Calculated properties

| crystal | symmetry | system | method | remark | result | measured |
|---|---|---|---|---|---|---|
| stannic oxide | No. 164 | - | r2SCAN meta-GGA | - | formation energy -1.64 eV per atom | SnO2 (rutile, P42/mnm): formation enthalpy -138.8 kcal/mol |
| Ti6VIn | R-3m | - | r2SCAN meta-GGA | - | reflectance (450 nm) 49 %; reflectance (550 nm) 50 %; reflectance (633 nm) 51 %; reflectance (650 nm) 51 % | - |
| NbIrGe | No. 62 | electrons | r2SCAN with spin–orbit coupling | The undoped crystal's own electrons and holes change the coefficient by 10 μV/K or more up to 10²¹ per cm³ at 300 K, up to 10²¹ at 600 K and up to 10²¹ at 900 K, and the second set's often at heavier doping and lower temperature too. Those values, of which some even have their sign reversed, hang on the overlap, and on giving electrons and holes the same relaxation time | Seebeck coefficient at 300 K (doping 1e+18 per cm³) 1 μV/K; Seebeck coefficient at 300 K (doping 1e+19 per cm³) 1 μV/K; Seebeck coefficient at 300 K (doping 1e+20 per cm³) 0 μV/K; Seebeck coefficient at 300 K (doping 1e+21 per cm³) -3 μV/K | - |
| Pd13Zn2 | P-1 | - | r2SCAN meta-GGA | - | mean Bader charge (Pd) -0.09 e; mean Bader charge (Zn) 0.57 e | - |
| AlPSiS | No. 156 | sheet, layer count 3 | r2SCAN+D3(BJ)-ATM | doubtful | surface electron affinity 6.14 eV | - |
| La2Ir3AgSb4 | P-4m2 | - | r2SCAN meta-GGA | - | resistivity times mean free path along worst axis 56.8 ×10⁻¹⁶ Ω m² | - |
| Ta₆Cr₅Fe | No. 71 | - | r2SCAN meta-GGA | - | states at the Fermi level per eV per atom of its element (Ta 5d) 0.35; states at the Fermi level per eV per atom of its element (Cr 3d) 0.80; states at the Fermi level per eV per atom of its element (Fe 3d) 0.34 | - |
| ordered Hg₀.₅Zn₀.₅S | No. 115 | electrons | HSE06 with spin–orbit coupling | - | Seebeck coefficient at 600 K (doping 1e+18 per cm³) -338 μV/K; Seebeck coefficient at 600 K (doping 1e+19 per cm³) -158 μV/K; Seebeck coefficient at 600 K (doping 1e+20 per cm³) -49 μV/K | - |
| CaLaAl3O7 | P21 | (001) surface, ending in O over LaAlO | r2SCAN meta-GGA | - | filled surface states above valence top 1.03 eV; tensile surface stress averaged over directions -0.2 N/m | - |
| Y2Mo3O12 | R-3c | - | r2SCAN0 | - | volume 21.4 Å³ per atom | Y2Mo3O12 (P-421m): volume 16.54 Å³/atom (293 K, diffraction) |
| NbCo2Ir | Ama2 | - | r2SCAN meta-GGA | - | formation energy -0.25 eV per atom | - |
| K₃Hg(NO₂)₄(NO₃) | No. 62 | - | r2SCAN meta-GGA | - | nearest neighbours (N–O) 1.24 Å; nearest neighbours (Hg–O) 2.48 Å; nearest neighbours (K–O) 2.71 Å | - |
| Pnnm PtO2(100) on Pnma YCrO3(001), fit 2 | - | - | r2SCAN+rVV10 | - | work of separation 3.47 J/m²; shortest distance across 1.99 Å; interface dipole 2.64 eV | - |
| Pt₂Cu₃Au₃ | No. 6 | Pm site ordering, fraction of unlike pairs = 43% | SevenNet-0 (machine-learned potential) | - | lowest optical phonon at the zone centre (negative if imaginary) 26.80 cm⁻¹ | - |
| K₃Ce₂TiSe₆ | No. 12 | - | HSE06 hybrid DFT | - | computed least direct gap 2.25 eV | - |
| ThTe3 | P21/m | - | r2SCAN+rVV10 | - | electron mass within layers 0.23 m_e; electron density of states mass 1.2 m_e; effective density of conduction states at 300 K 3.4e+19 per cm³; distance to the next conduction band 0.19 eV; hole mass 1.2 m_e; hole mass within layers 1.1 m_e | - |